Calculated properties

crystal  symmetry  case  experiment  functional  remark  result
rhombohedral HgPbSeTe  R3m  -  -  PBEsol0  -  theoretical smallest direct gap 1.210 eV
monoclinic K4HI2Cl  P2/m  -  -  r2SCAN+rVV10  -  quadrupole coupling size (Cl) 2.98 MHz; highest NQR line (Cl) 1.51 MHz
triclinic Tl2GeSe3  P-1  Vac_{Se}, crystallographic site 2i, (x, y, z) = (0.24, 0.78, 0.08)  -  r2SCAN+rVV10 with HSE06 band edges  further charges may be stable; From another starting structure this defect rearranged the whole cell, so a lower form exists, its energies are upper limits, and its levels may be wrong  transition level above valence band (+2/0) 0.04 eV; transition level below conduction band (+2/0) 1.55 eV
monoclinic Zn2V4O9  C2/c  -  -  r2SCAN+U  -  shear modulus 49 GPa; Young's modulus 126 GPa
MgPd2Au6  P42/mnm  -  -  r²SCAN  -  interband ε2 (3 eV) 9.4; interband ε2 (5 eV) 5.1
tetragonal ordered WMn2Ge0.5Si0.5  P4/mmm  -  -  GGA-PBEsol  -  bulk modulus 277 GPa
monoclinic NaBC6H3F5  P21  electrons  -  r2SCAN + spin-orbit coupling  -  highest power factor over relaxation time (300 K) 3.4 ×10¹⁰ W/(m K² s); highest power factor over relaxation time (600 K) 8.0 ×10¹⁰ W/(m K² s); highest power factor over relaxation time (900 K) 12 ×10¹⁰ W/(m K² s)
orthorhombic Rb2CaSe2  Ibam  -  -  r2SCAN+rVV10  -  nearest neighbours (Ca–Se) 2.82 Å; nearest neighbours (Rb–Se) 3.38 Å
monoclinic CoFe(PO4)F  Cc  -  -  r2SCAN+U  -  largest spin moment within a sphere 3.43 μB; mean spin splitting in the top 1 eV of filled states 0.003 eV; mean spin splitting in the bottom 1 eV of empty states 0.007 eV; best other order less best altermagnet -0.2 meV per magnetic atom
Nb5Ga4  P63/mcm  -  volume 16.60 Å³/atom (diffraction)  r²SCAN  -  volume 17 Å³ per atom
calcium ferrite-type MgAl2O4  -  Li_{Mg}, at the allowed chemical potentials that minimize its formation energy  -  r2SCAN with HSE06 band edges  further charges may be stable  formation energy with Fermi level in mid gap -0.73 eV
rhombohedral Ti2Se3  R-3c  biaxially strained by -0.5% in the (0001) plane  -  GFN1-xTB (tight binding)  -  lowest optical phonon at the zone centre (negative if imaginary) 92.23 cm⁻¹
tetragonal Sr2Cu2CoO2S2  I4/mmm  -  -  r²SCAN  -  log moment slope with log volume 0.09; hydrostatic bulk modulus 86.0 GPa
Ca2SnO4  Pbam  (111) surface  -  r²SCAN  -  surface ionization energy 5.0 eV
orthorhombic AgF3  Pnma  -  -  r²SCAN  -  largest spin moment within a sphere 0.59 μB; mean spin splitting in the top 1 eV of filled states 0.003 eV; mean spin splitting in the bottom 1 eV of empty states 0.003 eV; best other order less best altermagnet 36 meV per magnetic atom
tetragonal Hf2TiNbO  P4/mmm  -  -  r²SCAN  -  spin polarisation at Fermi level 15 %
cubic ScB12(100) with a body-centered tetragonal In(001) overlayer  -  -  -  r2SCAN+rVV10  -  work of separation 1.97 J/m²; shortest distance across 2.36 Å; contact potential -1.06 eV
In6IrCl10  P-1  -  -  r2SCAN+rVV10  -  energy of formation -1.2 eV per atom
orthorhombic LaMgRh  Pnma  -  -  r²SCAN  -  mean Bader basin volume (La) 23.6 Å³; mean Bader basin volume (Mg) 8.0 Å³; mean Bader basin volume (Rh) 36.1 Å³
half-Heusler TiNiGe  -  -  -  rVV10  -  hole mass (harmonic mean over directions) 0.892 m_e
monoclinic Pd8Sn2Se  C2/m  -  -  r²SCAN  -  states at the Fermi level 0.39 per eV per atom
monoclinic Eu(OH)F  C2/m  -  -  r²SCAN  -  mean electron mass 1.00 electron masses
hexagonal Sc4GeN2S  P-6m2  -  -  r²SCAN  -  bulk modulus 138 GPa
orthorhombic CaZnAl  Imm2  -  -  r²SCAN  -  unscreened plasma energy of free electrons 3.98 eV; least unscreened plasma energy over polarisations 3.69 eV; lowest plasmon 12.47 eV; plasmonic quality −ε1/ε2 at 633 nm 0.30; sunlight absorbed by an opaque piece 40 %; daylight through a 10 nm film 22 %
tetragonal Sc4Rh3Au  P4/mmm  -  -  r²SCAN  -  states at Fermi level with spin-orbit coupling 0.35 per eV per atom
triclinic ordered Hf0.25Zr0.75O2  P1  biaxially strained by +0.75% in the (001) plane  -  GGA-PBEsol  -  mean electron mass 1.75 electron masses
tetragonal RaCN2  I4/mcm  -  -  r²SCAN  -  energy of formation -0.9 eV per atom
Y5AuIn4  P4/mmm  -  -  DFT-LDA  -  density of states within about 0.2 eV of the Fermi level 0.728 states/eV per atom
cubic ZrCu4Al  F-43m  -  -  HSE  -  Poisson's ratio (Hill average) 0.370
monoclinic LaRhPdSn2  P21/m  -  -  r²SCAN  -  permittivity at 633 nm (ε1) -1.8; permittivity at 633 nm (ε2) 9.9
orthorhombic Bi3AuO7  C2221  -  -  r²SCAN  -  mean Bader charge (Bi) 2.01 e; mean Bader charge (Au) 1.63 e; mean Bader charge (O) -1.09 e
rhombohedral ThZnAsN  R-3m  -  -  r²SCAN  -  mean electron mass 0.50 electron masses